Sc3CoPd2 (No. 123)
functional: HSE06
lowest Γ-point phonon frequency excluding acoustic modes (imaginary reported as negative): 90.22 cm⁻¹

BiS2 (No. 12)
functional: Boltzmann equation in r2SCAN+rVV10
Wigner coherence term as a fraction of the total lattice thermal conductivity at 300 K (r2SCAN, Boltzmann transport): 12.19 %
κL,max/κL,min at 300 K (r2SCAN, BTE): 3.52
worst-direction phonon thermal conductivity kph at 300 K (Boltzmann transport, r2SCAN): 0.70 W m-1 K-1
mean phonon Γ/ω at 300 K (r2SCAN BTE): 4.25 %
direction-averaged lattice thermal conductivity κL at 300 K from dispersion-corrected r2SCAN: 1.6 W m-1 K-1

RuPd15Be16 (No. 225)
functional: r2SCAN
B0: 191 GPa

Zr3VCo8 (No. 160)
functional: r2SCAN with spin–orbit coupling
magnetization due to electron spin: 0.78 T

CoTeBr (C2/m), sheet, 3 layers
functional: optPBE-vdW
surface electron affinity χ: 4.7 eV

Ni3Mn3S8 (No. 166)
functional: r2SCAN
3d-projected local density of states at the Fermi level per eV per nickel atom: 0.73
3d-projected local density of states at the Fermi level per eV per manganese atom: 0.27
3p-projected local density of states at the Fermi level per eV per sulfur atom: 0.30

C4H6FKN2O6S (No. 2)
functional: r2SCAN+rVV10
mean Bader atomic volume of potassium: 19.4 Å^3
mean Bader atomic volume of carbon: 5.4 Å^3
mean Bader atomic volume of oxygen: 17.3 Å^3
mean Bader atomic volume of nitrogen: 12.5 Å^3
mean Bader atomic volume of hydrogen: 3.3 Å^3
mean Bader atomic volume of sulfur: 5.1 Å^3

stishovite (SiO2) (P42/mnm)
functional: HSE06
calculated energy gap: 7.6 eV
observed: optical gap = 8.75 eV (single crystal, 290 K, optical absorption threshold)